Computed values

Crystal & Space group & Theory & Remark & Formation energy per atom [eV per atom] & measured \\
\hline
AlGa4N4P & Cm & PET-OMat-S (machine-learned potential) & - & -0.5 & - \\
NaCeBrCl4 & C2/m & r²SCAN+rVV10 & - & -2.1 & - \\
Zr₂MoGa₂ & P4/mbm & r²SCAN & - & -0.5 & - \\
P₂S₂Se & Immm & GGA-PBEsol & - & 0.0 & - \\
Na2IrH7 & C2/c & r²SCAN+rVV10 & - & -0.3 & - \\
Hg8Ag & I4/mmm & SCAN & doubtful: it includes the strain energy of another functional's geometry & 0.1 & - \\
KVWO₆ & Cc & r²SCAN & - & -2.4 & - \\
PuNi₂GeH & Cmcm & r²SCAN & - & -0.5 & - \\
Sr₃Mg₂Al₉ & Immm & r²SCAN & - & -0.2 & - \\
kesterite-type CZTS & - & vdW-DF2 & - & -0.5 & formation enthalpy = -468 kJ/mol (at 298 K, by reaction calorimetry from simple sulphides) \\
LaNi₂BiC & Cmcm & GGA-PBEsol & - & -0.2 & - \\
Nb11Fe & Immm & SevenNet-0 (machine-learned potential) & - & 0.0 & - \\